Computed values

Q: What does r²SCAN+rVV10 give for ordered Mg0.5Hg0.5Te [Pmn2_1, orthorhombic] (for T = 300 K)?
A: The phonon thermal conductivity along the a axis is 1.1 W/m-K, the LTC along the b-axis is 0.59 W/m-K and the lattice thermal conductivity κl in the c direction is 0.83 W/m-K.

Task: estimate the r2SCAN meta-GGA result for CuCrTeO6 [P4_2nm, tetragonal] (for T = 300 K).
Answer: lattice thermal conductivity κL 13 W/m-K, lattice thermal conductivity κ_pure of isotopically pure material 13 W/m-K, lattice thermal conductivity of a polycrystal with 100 nm grains 8.4 W/m-K, lattice thermal diffusivity αL 4.2 mm²/s, isochoric heat capacity per unit volume 2.98 MJ/(m³ K) and heat-capacity-weighted anharmonic linewidth (% of frequency) 1.3

Task: estimate the r2SCAN meta-GGA result for Ca2ZnPN [P2_1/m, monoclinic] (for T = 300 K).
Answer: lattice thermal conductivity κL 5.2 W/m-K, lattice thermal conductivity κ_pure of isotopically pure material 5.3 W/m-K, lattice thermal conductivity of a polycrystal with 100 nm grains 3.5 W/m-K, lattice thermal diffusivity αL 2.7 mm²/s, isochoric heat capacity per unit volume 1.94 MJ/(m³ K) and heat-capacity-weighted anharmonic linewidth (% of frequency) 1.7

Task: estimate the r²SCAN+rVV10 result for GaS [C2/m, monoclinic] (for T = 600 K).
Answer: lattice thermal conductivity κL 5.5 W/m-K, lattice thermal conductivity κ_pure of isotopically pure material 5.6 W/m-K, lattice thermal conductivity of a polycrystal with 100 nm grains 3.9 W/m-K, lattice thermal diffusivity αL 3.0 mm²/s, isochoric heat capacity per unit volume 1.85 MJ/(m³ K) and heat-capacity-weighted anharmonic linewidth (% of frequency) 1.5

Task: estimate the r2SCAN meta-GGA result for CsGa3 [I-4m2, tetragonal] (for T = 300 K).
Answer: lattice thermal conductivity κL 1.6 W/m-K, lattice thermal conductivity κ_pure of isotopically pure material 1.6 W/m-K, lattice thermal conductivity of a polycrystal with 100 nm grains 1.1 W/m-K, lattice thermal diffusivity αL 1.0 mm²/s, isochoric heat capacity per unit volume 1.54 MJ/(m³ K) and heat-capacity-weighted anharmonic linewidth (% of frequency) 2.0

Task: estimate the r2SCAN meta-GGA result for ZnO [R3m, rhombohedral] (for T = 300 K).
Answer: lattice thermal conductivity κL 41 W/m-K, lattice thermal conductivity κ_pure of isotopically pure material 45 W/m-K, lattice thermal conductivity of a polycrystal with 100 nm grains 19 W/m-K, lattice thermal diffusivity αL 14 mm²/s, isochoric heat capacity per unit volume 2.81 MJ/(m³ K) and heat-capacity-weighted anharmonic linewidth (% of frequency) 0.74
Experiment gives ZnO (hexagonal, P63mc) a thermal conductivity of 54 W/(m K) (300 K, mean over crystal axes).

Task: estimate the r2SCAN meta-GGA result for Rb3GaO3 [C2/m, monoclinic] (for T = 300 K).
Answer: lattice thermal conductivity κL 1.0 W/m-K, lattice thermal conductivity κ_pure of isotopically pure material 1.0 W/m-K, lattice thermal conductivity of a polycrystal with 100 nm grains 0.91 W/m-K, lattice thermal diffusivity αL 0.56 mm²/s, isochoric heat capacity per unit volume 1.82 MJ/(m³ K) and heat-capacity-weighted anharmonic linewidth (% of frequency) 6.0

Q: What does r2SCAN meta-GGA give for Ca2PtGaO6 [P2_1/c, monoclinic] (for T = 300 K) (remark: metallic, and in good metals electrons carry most of the heat; the lattice part leaves out scattering by electrons, so may be too high)?
A: The phonon thermal conductivity along the a axis is 6.1 W/m-K, the LTC along the b-axis is 6.2 W/m-K and the lattice thermal conductivity κl in the c direction is 6.7 W/m-K.

Q: What does r2SCAN meta-GGA give for Zr2FePdSb2 [I-42d, tetragonal] (for T = 300 K)?
A: The phonon thermal conductivity along the a axis is 10 W/m-K, the LTC along the b-axis is 10 W/m-K and the lattice thermal conductivity κl in the c direction is 9.8 W/m-K.

Task: estimate the r2SCAN meta-GGA result for Ca2NbWN5 [Cmc2_1, orthorhombic] (for T = 300 K).
Answer: phonon thermal conductivity along the a axis 8.8 W/m-K, LTC along the b-axis 2.1 W/m-K and lattice thermal conductivity κl in the c direction 3.1 W/m-K

Q: What does r²SCAN+rVV10 give for RbMgI3 [Pnma] (at 300 K)?
A: The lattice thermal conductivity κL is 0.67 W/m-K, the lattice thermal conductivity κ_pure of isotopically pure material is 0.67 W/m-K, the lattice thermal conductivity of a polycrystal with 100 nm grains is 0.59 W/m-K, the lattice thermal diffusivity αL is 0.61 mm²/s, the isochoric heat capacity per unit volume is 1.09 MJ/(m³ K) and the heat-capacity-weighted anharmonic linewidth (% of frequency) is 5.3.

Q: What does r²SCAN+U give for BiNiO3 [R3, rhombohedral] (for T = 300 K)?
A: The lattice thermal conductivity κL is 5.3 W/m-K, the lattice thermal conductivity κ_pure of isotopically pure material is 5.3 W/m-K, the lattice thermal conductivity of a polycrystal with 100 nm grains is 3.1 W/m-K, the lattice thermal diffusivity αL is 1.9 mm²/s, the isochoric heat capacity per unit volume is 2.78 MJ/(m³ K) and the heat-capacity-weighted anharmonic linewidth (% of frequency) is 2.4.

Task: estimate the r²SCAN+rVV10 result for CdCl2-type CdBr2 [R-3m] (at 300 K).
Answer: phonon thermal conductivity along the a axis 2.5 W/m-K, LTC along the b-axis 2.5 W/m-K and lattice thermal conductivity κl in the c direction 0.83 W/m-K

Q: What does r²SCAN+U give for FeB4O7 [P2_1/m, monoclinic] (for T = 600 K)?
A: The phonon thermal conductivity along the a axis is 5.8 W/m-K, the LTC along the b-axis is 6.7 W/m-K and the lattice thermal conductivity κl in the c direction is 5.7 W/m-K.

Q: What does r²SCAN+rVV10 give for Al2Se2S [Imm2, orthorhombic] (for T = 300 K)?
A: The phonon thermal conductivity along the a axis is 20 W/m-K, the LTC along the b-axis is 10 W/m-K and the lattice thermal conductivity κl in the c direction is 8.9 W/m-K.

Q: What does r²SCAN+U give for Sr3CoRhO6 [C2/c, monoclinic] (for T = 300 K)?
A: The lattice thermal conductivity κL is 2.1 W/m-K, the lattice thermal conductivity κ_pure of isotopically pure material is 2.1 W/m-K, the lattice thermal conductivity of a polycrystal with 100 nm grains is 1.8 W/m-K, the lattice thermal diffusivity αL is 0.80 mm²/s, the isochoric heat capacity per unit volume is 2.58 MJ/(m³ K) and the heat-capacity-weighted anharmonic linewidth (% of frequency) is 4.6.

Task: estimate the r2SCAN meta-GGA result for orthorhombic LuAlO3 (for T = 600 K).
Answer: lattice thermal conductivity κL 5.2 W/m-K, lattice thermal conductivity κ_pure of isotopically pure material 5.2 W/m-K, lattice thermal conductivity of a polycrystal with 100 nm grains 3.9 W/m-K, lattice thermal diffusivity αL 1.4 mm²/s, isochoric heat capacity per unit volume 3.81 MJ/(m³ K) and heat-capacity-weighted anharmonic linewidth (% of frequency) 3.2

Task: estimate the r2SCAN meta-GGA result for LaY7O12 [C2/c, monoclinic] (for T = 600 K).
Answer: phonon thermal conductivity along the a axis 4.1 W/m-K, LTC along the b-axis 4.1 W/m-K and lattice thermal conductivity κl in the c direction 4.1 W/m-K

Q: What does r²SCAN+rVV10 give for PdSeO3 [C2/m, monoclinic] (for T = 300 K)?
A: The phonon thermal conductivity along the a axis is 3.3 W/m-K, the LTC along the b-axis is 7.9 W/m-K and the lattice thermal conductivity κl in the c direction is 2.2 W/m-K.

Q: What does r²SCAN+rVV10 give for Y2SeS2 [Immm, orthorhombic] (for T = 600 K)?
A: The lattice thermal conductivity κL is 3.7 W/m-K, the lattice thermal conductivity κ_pure of isotopically pure material is 3.7 W/m-K, the lattice thermal conductivity of a polycrystal with 100 nm grains is 2.6 W/m-K, the lattice thermal diffusivity αL is 2.5 mm²/s, the isochoric heat capacity per unit volume is 1.49 MJ/(m³ K) and the heat-capacity-weighted anharmonic linewidth (% of frequency) is 4.0.

Task: estimate the r2SCAN meta-GGA result for L12 FePd3 [Pm-3m, cubic] (for T = 600 K) (remark: metallic, and in good metals electrons carry most of the heat; the lattice part leaves out scattering by electrons, so may be too high).
Answer: lattice thermal conductivity κL 2.4 W/m-K, lattice thermal conductivity κ_pure of isotopically pure material 2.4 W/m-K, lattice thermal conductivity of a polycrystal with 100 nm grains 2.1 W/m-K, lattice thermal diffusivity αL 0.83 mm²/s, isochoric heat capacity per unit volume 2.85 MJ/(m³ K) and heat-capacity-weighted anharmonic linewidth (% of frequency) 6.2

Q: What does r²SCAN+U give for Li2Co(SO4)2 [P2_1/c, monoclinic] (for T = 300 K)?
A: The lattice thermal conductivity κL is 3.1 W/m-K, the lattice thermal conductivity κ_pure of isotopically pure material is 3.1 W/m-K, the lattice thermal conductivity of a polycrystal with 100 nm grains is 2.6 W/m-K, the lattice thermal diffusivity αL is 1.3 mm²/s, the isochoric heat capacity per unit volume is 2.33 MJ/(m³ K) and the heat-capacity-weighted anharmonic linewidth (% of frequency) is 2.6.

Q: What does r²SCAN+U give for Cr2VMoO6 [R3, rhombohedral] (for T = 300 K)?
A: The lattice thermal conductivity κL is 17 W/m-K, the lattice thermal conductivity κ_pure of isotopically pure material is 18 W/m-K, the lattice thermal conductivity of a polycrystal with 100 nm grains is 9.6 W/m-K, the lattice thermal diffusivity αL is 5.8 mm²/s, the isochoric heat capacity per unit volume is 2.95 MJ/(m³ K) and the heat-capacity-weighted anharmonic linewidth (% of frequency) is 0.95.

Task: estimate the r2SCAN meta-GGA result for Pd9Si2 [Pnma, orthorhombic] (for T = 300 K) (remark: metallic, and in good metals electrons carry most of the heat; the lattice part leaves out scattering by electrons, so may be too high).
Answer: lattice thermal conductivity κL 1.4 W/m-K, lattice thermal conductivity κ_pure of isotopically pure material 1.4 W/m-K, lattice thermal conductivity of a polycrystal with 100 nm grains 1.2 W/m-K, lattice thermal diffusivity αL 0.53 mm²/s, isochoric heat capacity per unit volume 2.68 MJ/(m³ K) and heat-capacity-weighted anharmonic linewidth (% of frequency) 3.8

Task: estimate the r2SCAN meta-GGA result for Zr3O3N2 [Cm, monoclinic] (for T = 300 K).
Answer: lattice thermal conductivity κL 11 W/m-K, lattice thermal conductivity κ_pure of isotopically pure material 11 W/m-K, lattice thermal conductivity of a polycrystal with 100 nm grains 6.2 W/m-K, lattice thermal diffusivity αL 5.0 mm²/s, isochoric heat capacity per unit volume 2.18 MJ/(m³ K) and heat-capacity-weighted anharmonic linewidth (% of frequency) 1.9

Task: estimate the r²SCAN+rVV10 result for SrSn4Se8 [R-3m, rhombohedral] (for T = 300 K) (remark: metallic, and in good metals electrons carry most of the heat; the lattice part leaves out scattering by electrons, so may be too high).
Answer: lattice thermal conductivity κL 1.2 W/m-K, lattice thermal conductivity κ_pure of isotopically pure material 1.2 W/m-K, lattice thermal conductivity of a polycrystal with 100 nm grains 0.98 W/m-K, lattice thermal diffusivity αL 0.91 mm²/s, isochoric heat capacity per unit volume 1.32 MJ/(m³ K) and heat-capacity-weighted anharmonic linewidth (% of frequency) 3.4

Task: estimate the r2SCAN meta-GGA result for Sr2TiO4 [P2_1/c, monoclinic] (for T = 300 K).
Answer: lattice thermal conductivity κL 1.9 W/m-K, lattice thermal conductivity κ_pure of isotopically pure material 1.9 W/m-K, lattice thermal conductivity of a polycrystal with 100 nm grains 1.7 W/m-K, lattice thermal diffusivity αL 0.90 mm²/s, isochoric heat capacity per unit volume 2.16 MJ/(m³ K) and heat-capacity-weighted anharmonic linewidth (% of frequency) 3.6
Experimentally, Sr2TiO4 (I4/mmm) has a thermal conductivity of 2.9 W/(m K) (film, 200 nm, along c, 295 K, time-domain thermoreflectance).

Task: estimate the r2SCAN meta-GGA result for Ca2GaVO6 [P2_1/c, monoclinic] (for T = 300 K).
Answer: lattice thermal conductivity κL 4.1 W/m-K, lattice thermal conductivity κ_pure of isotopically pure material 4.1 W/m-K, lattice thermal conductivity of a polycrystal with 100 nm grains 3.5 W/m-K, lattice thermal diffusivity αL 1.4 mm²/s, isochoric heat capacity per unit volume 3.03 MJ/(m³ K) and heat-capacity-weighted anharmonic linewidth (% of frequency) 4.0

Task: estimate the r²SCAN+U result for Sr3FeRhO6 [R-3c] (at 600 K).
Answer: phonon thermal conductivity along the a axis 2.4 W/m-K, LTC along the b-axis 2.4 W/m-K and lattice thermal conductivity κl in the c direction 4.1 W/m-K

Q: What does r2SCAN meta-GGA give for NaGe2N3 [Cmc2_1, orthorhombic] (for T = 300 K)?
A: The lattice thermal conductivity κL is 30 W/m-K, the lattice thermal conductivity κ_pure of isotopically pure material is 31 W/m-K, the lattice thermal conductivity of a polycrystal with 100 nm grains is 13 W/m-K, the lattice thermal diffusivity αL is 12 mm²/s, the isochoric heat capacity per unit volume is 2.43 MJ/(m³ K) and the heat-capacity-weighted anharmonic linewidth (% of frequency) is 0.72.

Task: estimate the r2SCAN meta-GGA result for SiO2 [I-43m, cubic] (for T = 300 K).
Answer: lattice thermal conductivity κL 2.8 W/m-K, lattice thermal conductivity κ_pure of isotopically pure material 2.8 W/m-K, lattice thermal diffusivity αL 2.1 mm²/s and isochoric heat capacity per unit volume 1.31 MJ/(m³ K)
In the lab, SiO2 (amorphous, fused quartz glass) shows a thermal conductivity of 1.4 W/(m K).

Q: What does r2SCAN meta-GGA give for Cu2FeSiSe4 [I-42m] (at 600 K)?
A: The phonon thermal conductivity along the a axis is 2.8 W/m-K, the LTC along the b-axis is 2.8 W/m-K and the lattice thermal conductivity κl in the c direction is 2.5 W/m-K.